Simulation summary

Calculations on Mo$_5$V$_3$ [P4/mmm] (under an applied pressure of 16 GPa) with HSE06 yield a lowest optical-branch frequency at the BZ center (negative for an imaginary mode) of 73.68 1/cm. With r²SCAN, we obtain for ScHfZr2N [P4/mmm] an Im ε$_{inter}$ at ħω = 3 eV of 18 and an Im ε$_{inter}$ at ħω = 5 eV of 6.0. Calculations on CuAg$_2$F$_4$ [Cmmm] with r²SCAN+U yield a formation enthalpy of -1.37 eV per atom. With r²SCAN, we obtain for a neutral O vacancy (on the site with bonds of Zr 2.03, Hf 2.13, Zr 2.16 Å) in HfZrO4 (ordered ferroelectric, charge 0) (remark: this method missed its lab check) an E$_f$ relative to half a free O$_2$ molecule of 6.69 eV. With r²SCAN, we obtain for orthorhombic SnS [Pnma] ((001) in-plane biaxial strain of -1.6%) an a-axis length of 11.20 Å, a b-axis length of 3.895 Å, a c lattice constant of 4.654 Å, a mass per unit volume of 4.930 g cm⁻³, an average distance from each atom to its closest neighbor of 2.626 Å and a smallest first-neighbour distance of tin of 2.626 Å. Experimentally, SnS (orthorhombic layered, Pnma) has a = 3.98, b = 4.33, c = 11.18 Å (on the paper's own axes). Experimentally, unstrained SnS (orthorhombic, Pnma) has a density of 5.08 g/cm³. Calculations on Bi$_4$Ni$_3$La$_3$ [I$\bar{4}$3d] with r²SCAN yield an Im ε$_{inter}$ at ħω = 0.5 eV of 68, an Im ε$_{inter}$ at ħω = 0.75 eV of 23, an Im ε$_{inter}$ at ħω = 1 eV of 13, an Im ε$_{inter}$ at ħω = 1.25 eV of 12, an Im ε$_{inter}$ at ħω = 1.5 eV of 10 and an Im ε$_{inter}$ at ħω = 2 eV of 18. Calculations on BaLa$_2$Te$_5$O$_{14}$ [C2/c] with r²SCAN yield a root-mean-square displacement of barium atoms along a at 298 K of 0.130 Å, a √⟨u_b²⟩ of Ba at 298 K of 0.134 Å, a 298 K rms displacement ⟨u_c²⟩^(1/2) of barium atoms of 0.082 Å, a root-mean-square displacement of lanthanum atoms along a at 298 K of 0.085 Å, a √⟨u_b²⟩ of La at 298 K of 0.087 Å and a 298 K rms displacement ⟨u_c²⟩^(1/2) of lanthanum atoms of 0.080 Å. With r²SCAN, we obtain for Nb$_{14}$TaSb [P4/mmm] a formation enthalpy of -0.05 eV per atom. With r²SCAN shifted to the HSE06 gap, we obtain for HgMnPoO6 [P312] an ordinary refractive index at 589 nm of 2.97 and a refractive index along the c axis at 589 nm of 2.68. With HSE06, we obtain for V$_2$CdCaO$_7$ [C2] a calculated minimum vertical band gap of 4.673 eV, a G$_H$ of 31.41 GPa, a modulus of elasticity (Hill average) of 83.95 GPa, a Hill-averaged Poisson ratio of 0.336, a polycrystalline P-wave velocity of 5.769 km/s and a shear sound speed (polycrystalline) of 2.866 km/s. With r²SCAN, we obtain for the (01$\bar{1}$8) facet of smithsonite (ZnCO$_3$) [R$\bar{3}$c] (top layer O, then ZnCO, from the bulk band edges) a surface ionization potential of 7.21 eV. With r²SCAN, we obtain for Al$_3$Pd$_2$La [Cmcm] a 5d-projected electron count per La site in the occupied bands of 2.2, a La 5d-band center vs. E$_F$ (occupied states) of -2.03 eV, a 4f-projected electron count per La site in the occupied bands of 0.1, a La 4f-band center vs. E$_F$ (occupied states) of -1.65 eV, a 4d-projected electron count per Pd site in the occupied bands of 9.3 and a Pd 4d-band center vs. E$_F$ (occupied states) of -4.00 eV. Calculations on SnInNi$_2$Ba [P4/nmm] with r²SCAN yield a calculated energy band gap of 0.00 eV. Calculations on SnSr$_3$BaGe$_3$ [Pmm2] with r²SCAN yield a mass per unit volume of 4.840 g cm⁻³, an average distance from each atom to its closest neighbor of 3.037 Å, an a-axis length of 4.325 Å, a b-axis length of 4.955 Å, a c lattice constant of 11.79 Å and an average nearest-neighbor distance at the 2-coordinate Sn site of 2.768 Å. Calculations on K2CdTe2 [Ibam] with r²SCAN yield an orientationally averaged effective hole mass (harmonic average) of 0.769 mₑ. With r²SCAN, we obtain for Cu$_7$BaK$_3$S$_6$ [C2/m] an energy separation between the two highest valence bands of 0.00 eV. With r²SCAN+rVV10, we obtain for Cu$_2$RbFrPo$_2$ [Cm] a distance to the convex hull of 86 meV atom⁻¹, a mass per unit volume of 6.61 g cm⁻³, an energy of formation including the spin-orbit interaction of -0.448 eV per atom and a DOS at E$_F$ with SOC of 0.002 per eV per atom. Calculations on Ni$_2$CoTiSb$_4$ [P3m1] with r²SCAN+rVV10 yield a mass per unit volume of 7.95 g cm⁻³, an E$_{compound}$ − E$_{competing}$ phases of 50 meV atom⁻¹, a cohesive energy of 4.21 eV per atom and an electronic DOS g(E$_F$) of 0.36 per eV per atom. Calculations on Sn$_2$Ag$_5$Te$_7$ [C2] with r²SCAN+rVV10 yield a calculated energy band gap of 0.00 eV. With r²SCAN, we obtain for ScMg2Ga [P4/mmm] a volume-normalized absorption cross section of a small nanosphere in water (400–700 nm) of 18 μm²/μm³ and a volume-normalized absorption cross section of a small nanosphere in water (700–1350 nm) of 6.1 μm²/μm³. Calculations on electron carriers in Hf$_4$Ca$_4$O$_{11}$ [Pm] with HSE06 with spin–orbit coupling yield a Seebeck coefficient (1e+18 cm⁻³ doping, 300 K) of -500 μV/K, a Seebeck coefficient (1e+19 cm⁻³ doping, 300 K) of -305 μV/K, a Seebeck coefficient (1e+20 cm⁻³ doping, 300 K) of -130 μV/K and a Seebeck coefficient (1e+21 cm⁻³ doping, 300 K) of -38 μV/K. Calculations on γ-TeO$_2$ [P2$_1$2$_1$2$_1$] with GGA-PBEsol yield an orientationally averaged effective hole mass (harmonic average) of 2.999 mₑ and a median energy of optical excitations of 5.904 eV. Calculations on Cu3Au-type Ir$_3$Sc with LDA yield a K$_0$ of 289 GPa. With r²SCAN+rVV10, we obtain for C$_{19}$H$_{15}$NO$_2$ [P$\bar{1}$] a Bader volume averaged over C sites of 10.6 Å^3, a Bader volume averaged over H sites of 6.1 Å^3, a Bader volume averaged over O sites of 17.6 Å^3 and a Bader volume averaged over N sites of 10.7 Å^3. With r²SCAN+rVV10, we obtain for Cr3Si-type AlMo$_3$ a volume per atom of 15.1 Å³/atom. Calculations on HfZnGaAl [Pmmm] with r²SCAN yield a λ of 0.21, a partial λ of the lowest three phonon branches relative to λ$_{tot}$ of 30 %, a superconducting critical temperature T$_c$ of 0.00 K, a superconducting Tc from anisotropic theory of 0.00 K, a γ (with electron-phonon mass enhancement) of 2.5 mJ/(K² mol of formula units) and a N(E$_F$) for both spins of 0.22 per eV per atom. With r²SCAN+rVV10 with HSE06 band edges, we obtain for potassium bromide (100) (Fm$\bar{3}$m) grown on AgScSe$_2$(10$\bar{1}$0) (P$\bar{3}$m1) a valence band offset ΔE$_v$ (positive if lower in AgScSe$_2$) of -1.89 eV and a conduction band offset ΔE$_c$ (positive if lower in AgScSe$_2$) of 2.27 eV. With r²SCAN, we obtain for Rh$_2$Ca$_2$Li [Immm] a Bader volume averaged over Li sites of 3.5 Å^3, a Bader volume averaged over Ca sites of 15.0 Å^3 and a Bader volume averaged over Rh sites of 34.5 Å^3. Calculations on IrLu$_6$O$_{12}$ [R$\bar{3}$] (T/K = 300) with r²SCAN yield a median mean free path Λ of thermal energy carriers of 45 nm, a thermal-conductivity-weighted median phonon group velocity of 2.5 km/s and a median phonon scattering time for heat-carrying modes of 15 ps. With r²SCAN+rVV10, we obtain for ruthenium(10$\bar{1}$0) (P6$_3$/mmc) deposited on NbRu(101) (P4/mmm), coincidence cell 3 a work of separation (WoS) of 5.45 J/m², a shortest interatomic distance across the interface of 2.45 Å and a work function difference (Ru minus NbRu) of 0.363 eV. Calculations on Sn4Sb2P [R-3m] with r²SCAN+rVV10 yield a 5s-projected electron count per Sn site in the occupied bands of 1.6, a Sn 5s-band center vs. E$_F$ (occupied states) of -6.65 eV, a 5p-projected electron count per Sn site in the occupied bands of 2.2, a Sn 5p-band center vs. E$_F$ (occupied states) of -3.61 eV, a 5s-projected electron count per Sb site in the occupied bands of 1.6 and a Sb 5s-band center vs. E$_F$ (occupied states) of -9.21 eV. Calculations on GaZnRhIr [F$\bar{4}$3m] with PET-OMAD-S (machine-learned potential) yield a lowest optical-branch frequency at the BZ center (negative for an imaginary mode) of 161.2 1/cm.